First-principles data

| formula | space group | system | observed | method | remark | result |
|---|---|---|---|---|---|---|
| MgGa2SnO6 | R3 | - | - | r²SCAN0 | - | theoretical E_gap 5.5 eV |
| rhombohedral Al₂CuYb | No. 166 | - | - | DFT (r2SCAN) | - | 298 K rms displacement ⟨u_c²⟩^(1/2) of ytterbium atoms 0.082 Å; rms thermal displacement of Yb atoms normal to the c axis at 298 K 0.084 Å; 298 K rms displacement ⟨u_c²⟩^(1/2) of copper atoms 0.080 Å; rms thermal displacement of Cu atoms normal to the c axis at 298 K 0.113 Å; 298 K rms displacement ⟨u_c²⟩^(1/2) of aluminum atoms 0.091 Å; rms thermal displacement of Al atoms normal to the c axis at 298 K 0.080 Å |
| monoclinic VCoBr₆ | No. 12 | - | - | r²SCAN+U+rVV10 | - | ΔE_f -0.7 eV/atom |
| monoclinic PbLi₂GeSe₂S₂ | No. 5 | - | - | DFT (r2SCAN) | - | theoretical E_gap 2.2 eV |
| tetragonal Ga₈NiLa₂ | No. 123 | - | - | DFT (r2SCAN) | - | ω_p 4.49 eV; v_F,rms 6.15 ×10⁵ m/s; ρ_0 × λ 16.3 ×10⁻¹⁶ Ω m²; plasma frequency along the direction where it is lowest 3.07 eV; highest plasma frequency ω_p in any direction 5.06 eV; ρλ along the most favorable axis 13.1 ×10⁻¹⁶ Ω m² |
| Y2ZnS4 | Pnma | holes | - | r²SCAN+SOC | - | maximum power factor divided by relaxation time at 300 K 7.2 ×10¹⁰ W/(m K² s) |
| cubic K₂O(110) on monoclinic Cu₂GeSe₃(010), fit 2 | - | - | - | r²SCAN+rVV10 with HSE06 band edges | - | valence band offset of K₂O with respect to Cu₂GeSe₃ -0.694 eV; conduction band offset of K₂O with respect to Cu₂GeSe₃ 2.04 eV |
| trigonal VSrTeO₆ | No. 149 | - | - | hybrid DFT (HSE06) | - | high-frequency dielectric constant 3.66; optical refractive index 1.91; n_max − n_min 0.293; R (below E_g) 0.098; electronic dipole polarizability 13.9 Å³ per formula unit |
| monoclinic Ga₄Eu₃Ge₆ | No. 12 | - | - | DFT (r2SCAN) | - | magnetic moment 1.6 Bohr magnetons per atom |
| monoclinic TiSi₂O₆ | No. 15 | - | - | DFT (r2SCAN) | - | density 3.17 g/cm³; signed distance to the hull of all other phases (positive above) 24 meV atom⁻¹; cohesive energy 6.55 eV/atom |
| orthorhombic AlScN₂ | No. 26 | N antisite on the Al site | - | r²SCAN with HSE06 band edges | - | zero-phonon energy for hole capture at a centre of charge -1 2.56 eV; Franck-Condon shift d_FC for capture of a hole by a center of charge -1 1.16 eV; mean phonon energy E_ph for capture of a hole by the -1 charge state 60 meV; lower bound on the Huang–Rhys factor S for hole capture in charge state -1 19.5; classical activation barrier to radiationless hole capture at a centre of charge -1 0.42 eV; E_em (radiative h⁺ capture, initial charge -1) 1.40 eV |
| cubic AlIn₃P₄ | No. 215 | electrons as charge carriers | - | HSE06+SOC | - | Seebeck coefficient at 900 K and a carrier concentration of 1e+18 cm⁻³ -414 μV/K; Seebeck coefficient at 900 K and a carrier concentration of 1e+19 cm⁻³ -233 μV/K; Seebeck coefficient at 900 K and a carrier concentration of 1e+20 cm⁻³ -153 μV/K |
| zircon-type ZrSiO₄ | - | +1.5% isotropic strain within the (110) plane | unstrained ZrSiO4 (zircon, tetragonal, I41/amd): highest zone-centre phonon 1008 cm⁻¹ (Raman spectroscopy) | DFT (r2SCAN) | without LO-TO splitting | highest phonon wavenumber at q = 0 (without LO–TO splitting) 989 cm-1 |
| tetragonal Al₂ZnCu₄Fe | No. 123 | - | - | DFT (r2SCAN) | - | intensity reflection coefficient at 450 nm 54 %; intensity reflection coefficient at 550 nm 49 %; intensity reflection coefficient at 633 nm 51 %; intensity reflection coefficient at 650 nm 52 % |
| Au2InAl | P21/m | - | - | DFT (r2SCAN) | - | occupation n_3p per Al atom 2.2; barycentre of the filled part of the Al 3p band referenced to the Fermi energy -4.35 eV |
| rhombohedral Sr₉As₄S₁₅ | No. 160 | - | - | DFT (r2SCAN) | - | ordinary refractive index 2.265; refractive index for light polarized along the c axis 2.238 |
| P63/mmc Hf(10-11) on Cmce LaOS(201) | - | - | - | r²SCAN+rVV10 with HSE06 band edges | this method failed a lab check: a barrier's change between two metals on one substrate | n-type Schottky barrier 0.71 eV; p-type Schottky barrier 1.80 eV |
| PdAlF6 | P-1 | - | - | DFT (r2SCAN) | - | bulk modulus 48 GPa |
| Li3AlH6 | R-3 | electrons | - | r²SCAN+SOC | - | maximum power factor divided by relaxation time at 300 K 34 ×10¹⁰ W/(m K² s); maximum power factor divided by relaxation time at 600 K 73 ×10¹⁰ W/(m K² s); maximum power factor divided by relaxation time at 900 K 98 ×10¹⁰ W/(m K² s) |
| rhombohedral HgKN₃O₆ | No. 146 | - | - | HSE06+BSE | - | binding energy E_bind of the lowest momentum-direct exciton 2.095 eV; energy of the lowest optically active exciton 2.673 eV |
| NH₄Cl phase III | - | - | NH4Cl (cubic, Pm-3m): refractive index 1.642 (at 589 nm, 298 K) | HSE06+BSE | - | binding energy E_bind of the lowest momentum-direct exciton 0.765 eV; energy of the lowest optically active exciton 5.780 eV; refractive index at 589 nm including excitonic effects 1.772 |
| orthorhombic MnAg₂SbS₄ | No. 31 | 121Sb Mössbauer effect | - | DFT (r2SCAN) | - | isomeric shift of Sb referred to InSb -4.12 mm/s; quadrupole coupling eQV_zz at the Sb site 2.08 mm/s; V_zz at the Sb nucleus -4.75 ×10²¹ V/m²; asymmetry parameter of the electric field gradient at Sb 0.05 |
| Li2MnF5 | C2/c | - | - | r²SCAN+U | - | shortest Mn–F distance 1.86 Å; shortest Li–F distance 1.88 Å |
| Ir2BiAsS2 | P21 | - | - | PET-OMat-S (machine-learned potential) | - | cell volume per atom 18 Å³/atom |